Within r2SCAN meta-GGA, orthorhombic In₂ZnAu₈ [Immm, No. 71] is found to have an electric field gradient V_zz at Zn of -3.11 ×10²¹ V/m², an EFG asymmetry parameter η at the Zn site of 0.64, a magnitude of C_Q(Zn) of 9.17 MHz, a highest-frequency Zn NQR line of 2.58 MHz, an electric field gradient V_zz at In of 6.20 ×10²¹ V/m² and an EFG asymmetry parameter η at the In site of 0.31.

hexagonal NiVSi [P6₃/mmc, No. 194] was studied in DFT (PBEsol), where its average DOS within approximately ±0.2 eV of the Fermi level equals 0.930 states/eV per atom, its shear modulus (VRH average) equals 96.53 GPa, its modulus of elasticity (Hill average) equals 252.6 GPa, its ħω_p (directional average) equals 2.983 eV, its free-carrier plasma energy in the ab plane equals 2.979 eV and its unscreened plasma frequency along c equals 2.992 eV.

trigonal VTi₄TaC₃ [P3m1, No. 156] was studied in PET-OMat-S (machine-learned potential), where its elastic stiffness coefficient c44 equals 18.87 GPa and its Poisson's ratio (Voigt–Reuss–Hill average) equals 0.356.

Within r2SCAN+rVV10 with HSE06 band edges, the orthorhombic Ag₅SbS₄ (010)/cubic AlP (110) interface is found to have a valence-band edge of Ag₅SbS₄ above that of AlP of 0.42 eV and a conduction-band edge of Ag₅SbS₄ above that of AlP of -0.37 eV.

Within r2SCAN with HSE06 band edges, Sᵢ in monoclinic In₅RbS₈ [C2/m, No. 12] (remark: further charges may be stable) is found to have a charge-state transition level (4+/2+) referenced to the VBM of 0.34 eV, a charge-state transition level (4+/2+) under the CBM of 1.99 eV, a charge-state transition level (2+/0) referenced to the VBM of 1.15 eV and a charge-state transition level (2+/0) under the CBM of 1.18 eV.

Within DFT (PBEsol), cubic RuReSi₂ [Fm-3m, No. 225] is found to have a net spin moment of 0.0 Bohr magnetons per atom.

Within r2SCAN meta-GGA, LiTi4O8 [Cm] (remark: the magnetic order is undecided) is found to have a maximum local magnetic moment of 0.21 Bohr magnetons, a saturation magnetisation μ_0M_s of 0.08 T and a min(E_non-FM) − E_FM of 8 meV per magnetic atom.

Within r2SCAN+rVV10, cubic SrTiO₃ (100)/trigonal La₂O₂S (01-11) is found to have an ideal work of separation (W_sep) of 1.54 J m-2, a minimum interfacial distance of 1.96 Å and a dipole-induced potential shift at the interface of 0.79 eV.

Within r2SCAN+U, Li5Mn3Fe2O10 [P-1] is found to have a calculated bandgap energy of 1.5 eV.

orthorhombic HfMnSr₂S₅ [Cmc2₁, No. 36] was studied in r2SCAN meta-GGA, where its Mn-site μ_spin magnitude (incl. SOC) equals 4.03 Bohr magnetons.

CuAu-ordered In₀.₅Ga₀.₅P was studied in r2SCAN meta-GGA, where its average electron effective mass equals 0.12 mₑ. When In0.5Ga0.5P (alloy, F-43m) is measured, the electron mass is 0.092 m_e (film, optically detected cyclotron resonance).

Within r2SCAN meta-GGA, tetragonal ordered In₀.₂₅Ga₀.₅Al₀.₂₅ [P4/mmm, No. 123] is found to have an interband contribution to ε_2 at 0.5 eV of 144, an interband contribution to ε_2 at 0.75 eV of 146, an interband contribution to ε_2 at 1 eV of 95, an interband contribution to ε_2 at 1.25 eV of 66, an interband contribution to ε_2 at 1.5 eV of 40 and an interband contribution to ε_2 at 2 eV of 16.

Within r2SCAN+rVV10, HfTe3 [Cmcm] is found to have a Hf 5d orbital occupancy per atom of 3.0, a Te 5s orbital occupancy per atom of 1.8, an occupied Te 5s band center relative to the Fermi level of -11.18 eV, a Te 5p orbital occupancy per atom of 4.2 and an occupied Te 5p band center relative to the Fermi level of -2.81 eV.

C5H11KO8S [P21] was studied in r2SCAN meta-GGA, where its powder SHG coefficient equals 0.25 pm/V, its maximum SHG coefficient d for parallel pump and harmonic polarizations equals 0.43 pm/V and its Miller δ equals 0.070 pm/V.

Nb(Hf) in monoclinic HfCu₂Te₂Se [C2/m, No. 12] was studied in r2SCAN with HSE06 band edges, where its E_ZPL (electron capture, initial charge +1) equals 0.65 eV, its relaxation energy for electron capture in charge state +1 equals 0.10 eV, its photoluminescence peak energy for radiative recombination of a conduction-band electron with the defect in charge state +1 equals 0.55 eV and its spectral width of the emission at T = 300 K (e⁻ capture, initial q = +1) equals 0.17 eV.

Vac(N) in CuAu-ordered Ga₀.₅Al₀.₅N (in the growth that favours it most) was studied in r2SCAN with HSE06 band edges, where its defect formation energy at mid-gap equals 2.43 eV.